Task: estimate the DFT-r2SCAN result for CaPdCuP2 in I-4m2.
Answer: ΔE_hull 5 meV per atom, atomisation energy per atom 4.17 eV/atom, N(EF) 0.20 per eV per atom, band-structure Sommerfeld coefficient γ_band 2.40 mJ/(mol K²) and density ρ 5.63 g cm⁻³

Task: estimate the r²SCAN+rVV10, harmonic result for YPd3Al2 in P63/mmc.
Answer: edge wavenumber ratio ν_high/ν_low for the first gap in the r2SCAN lattice vibration spectrum (1 in the absence of a gap) 1.45, phonon zero-point energy computed with the r2SCAN functional 32.8 meV per atom and vibrational entropy S_vib at 298 K (r2SCAN) 194.4 J/(mol K)

Q: What does PBEsol+DMFT give for Fe2CuAl3(110) surface in P4/mmm (film thickness 4.1 Å)?
A: The Sommerfeld parameter γ is 100.86 mJ/(mol K²).

Task: estimate the PBEsol+DMFT result for PdCu4Ni2 in P-1.
Answer: Sommerfeld parameter γ 18.053 mJ/(mol K²)

Q: What does DFT-r2SCAN give for Pt4Cu3Al2 in P-3m1?
A: The ΔE_hull is 54 meV per atom, the atomisation energy per atom is 5.24 eV/atom, the N(EF) is 0.20 per eV per atom, the band-structure Sommerfeld coefficient γ_band is 4.32 mJ/(mol K²), the density ρ is 13.96 g cm⁻³ and the formation energy E_f calculated with spin–orbit coupling (SOC) is -0.594 eV/atom.

Q: What does r²SCAN, quasi-harmonic to first order, at constant pressure, with the electrons' part, if any give for ScAlCO in P63mc?
A: The Cp(300 K) from r2SCAN is 72.0 J/(mol K).

Experimentally, AlAs (F-43m) has a linear thermal expansion coefficient of 5.2 10⁻⁶/K (300 K), a Grüneisen parameter of 0.66 (high-temperature value, thermal expansion) and a heat capacity of 45.8 J/(mol K) (300 K). Experimentally, AlAs (cubic, F-43m) has a standard entropy of 60.2 J/(mol K) (298 K).
Task: estimate the PET-OMAD-S (machine-learned potential) result for AlAs in P42/mnm.
Answer: lowest Γ-point phonon frequency excluding acoustic modes (imaginary reported as negative) 30.60 cm⁻¹, directionally averaged linear coefficient of thermal expansion (CTE) at 300 K 3.186 ppm/°C, average Grüneisen parameter at 300 K 0.379, isobaric heat capacity at 300 K 44.46 J/(mol K) and absolute entropy at 298.15 K 57.76 J/(mol K)

Q: What does DFT-r2SCAN give for ZrAuAl in Pnma?
A: The ΔE_hull is 0.0 meV per atom, the atomisation energy per atom is 4.92 eV/atom, the N(EF) is 0.44 per eV per atom, the band-structure Sommerfeld coefficient γ_band is 3.12 mJ/(mol K²), the density ρ is 9.44 g cm⁻³ and the formation energy E_f calculated with spin–orbit coupling (SOC) is -0.729 eV/atom.

Task: estimate the DFT-r2SCAN result for Pt7Al2Sn in I4/mmm.
Answer: ΔE_hull 77 meV per atom, atomisation energy per atom 5.65 eV/atom, N(EF) 0.35 per eV per atom, band-structure Sommerfeld coefficient γ_band 8.3 mJ/(mol K²), density ρ 15.78 g cm⁻³ and formation energy E_f calculated with spin–orbit coupling (SOC) -0.588 eV/atom

Q: What does r²SCAN+rVV10 give for BaMgSe2 in Pnma?
A: The vibrational entropy at 50 K is 21.6 J/(mol K), the vibrational entropy at 100 K is 61.6 J/(mol K), the vibrational entropy at 200 K is 118.8 J/(mol K), the vibrational entropy at 298 K is 156.4 J/(mol K), the vibrational entropy at 600 K is 224.4 J/(mol K) and the vibrational entropy at 1000 K is 274.8 J/(mol K).

Q: What does r²SCAN+U give for Ba8V7O22 in C2/m?
A: The vibrational entropy at 50 K is 92 J/(mol K), the vibrational entropy at 100 K is 285 J/(mol K), the vibrational entropy at 200 K is 636 J/(mol K), the vibrational entropy at 298 K is 906 J/(mol K), the vibrational entropy at 600 K is 1473 J/(mol K) and the vibrational entropy at 1000 K is 1924 J/(mol K).

Q: What does r²SCAN+U give for SrMn(SeO4)2 in R-3?
A: The vibrational entropy at 50 K is 30 J/(mol K), the vibrational entropy at 100 K is 89 J/(mol K), the vibrational entropy at 200 K is 194 J/(mol K), the vibrational entropy at 298 K is 276 J/(mol K), the vibrational entropy at 600 K is 451 J/(mol K) and the vibrational entropy at 1000 K is 595 J/(mol K).

Q: What does PBEsol+DMFT give for PdPt3 in I4/mmm?
A: The Sommerfeld parameter γ is 18.688 mJ/(mol K²).

Q: What does PBEsol+DMFT give for CaMoAsO6 in P312?
A: The Sommerfeld parameter γ is 25.938 mJ/(mol K²).

Q: What does DFT-r2SCAN give for Fe2AlO4 spinel in Fd-3m?
A: The ΔE_hull is 65 meV per atom, the atomisation energy per atom is 5.61 eV/atom, the N(EF) is 0.47 per eV per atom, the band-structure Sommerfeld coefficient γ_band is 7.77 mJ/(mol K²) and the density ρ is 4.77 g cm⁻³.

Task: estimate the PBEsol+DMFT result for PtMoO4 in Pnc2.
Answer: Sommerfeld parameter γ 3.084 mJ/(mol K²)

Task: estimate the DFT-r2SCAN result for Ba2Pd2Sn in C2/c.
Answer: ΔE_hull 44 meV per atom, atomisation energy per atom 3.83 eV/atom, N(EF) 0.65 per eV per atom, band-structure Sommerfeld coefficient γ_band 7.65 mJ/(mol K²), density ρ 7.18 g cm⁻³ and formation energy E_f calculated with spin–orbit coupling (SOC) -0.716 eV/atom

Task: estimate the r²SCAN, quasi-harmonic to first order, at constant pressure, with the electrons' part, if any result for α-Ba2ZrF8.
Answer: Cp(300 K) from r2SCAN 248 J/(mol K)

Q: What does PET-MAD, harmonic, at constant volume, on a structure that the potential relaxed and DFT didn't give for Cu4HfO4 in Pcca?
A: The MLIP harmonic CV(298 K) is 183.6 J/(mol K).

Q: What does r²SCAN+U give for MgMnSbO6 in P-31c?
A: The ΔE_hull is 150 meV per atom, the N(EF) is 0.48 per eV per atom, the band-structure Sommerfeld coefficient γ_band is 10.08 mJ/(mol K²), the density ρ is 5.10 g cm⁻³ and the formation energy E_f calculated with spin–orbit coupling (SOC) is -1.844 eV/atom.

Q: What does DFT-r2SCAN give for MgPd2In3 in Cmcm?
A: The ΔE_hull is 18 meV per atom, the atomisation energy per atom is 3.36 eV/atom, the N(EF) is 0.22 per eV per atom, the band-structure Sommerfeld coefficient γ_band is 3.12 mJ/(mol K²) and the density ρ is 7.76 g cm⁻³.

Q: What does DFT-r2SCAN give for La12Cu5Sn in Immm?
A: The ΔE_hull is 33 meV per atom, the atomisation energy per atom is 4.07 eV/atom, the N(EF) is 0.96 per eV per atom, the band-structure Sommerfeld coefficient γ_band is 40.9 mJ/(mol K²), the density ρ is 6.50 g cm⁻³ and the formation energy E_f calculated with spin–orbit coupling (SOC) is -0.187 eV/atom.

Q: What does r²SCAN+rVV10 give for IrPtBi4 in P2/m?
A: The ΔE_hull is 110 meV per atom, the atomisation energy per atom is 4.04 eV/atom, the N(EF) is 0.60 per eV per atom, the band-structure Sommerfeld coefficient γ_band is 8.52 mJ/(mol K²), the density ρ is 13.09 g cm⁻³ and the formation energy E_f calculated with spin–orbit coupling (SOC) is -0.007 eV/atom.

Task: estimate the DFT-r2SCAN result for NiAlSi in F-43m.
Answer: ΔE_hull 0.0 meV per atom, atomisation energy per atom 4.83 eV/atom, N(EF) 0.33 per eV per atom, band-structure Sommerfeld coefficient γ_band 2.34 mJ/(mol K²) and density ρ 4.59 g cm⁻³